Compound, Symmetry, Case, Functional, Result, measured
CaV₂O₄, Fd3̄m, -, PBEsol, largest on-site spin moment 1.800 Bohr magnetons, "CaV2O4 (antiferromagnetic low-temperature phase, P21/c): ordered moment = 1.06 μB (for V, neutron powder diffraction)"
RbMnO₂, P1̄, -, r²SCAN+U and HSE06, εs 8, -
PbMnTeO6, P312, -, r²SCAN+U, ΔE to next VB (same spin) 0.37 eV, -
LiZnPO₄·H₂O, Pna2₁, -, r²SCAN, computed bandgap 4.9 eV, -
bismuth dioxide, C2/c, -, evGW0@r²SCAN, computed smallest direct gap 2.588 eV, "optical gap = 2.0 eV (monoclinic, powder, UV-Vis diffuse reflectance)"
In5AlP4As2, P3m1, -, PET-MAD-S 1.6 (machine-learned potential), lowest Γ-point phonon frequency excluding acoustic modes (imaginary reported as negative) 32.39 1/cm, -
ZnZr₈N₄, I4/m, interstitial Ga atom (Gaᵢ), r²SCAN, change in total cell magnetisation on addition of one gallium atom 0.00 Bohr magnetons, -
LaTaSn, P4/nmm, -, r²SCAN, logarithmic volume derivative of the magnetic moment 0.41; bulk modulus B 79.6 GPa, -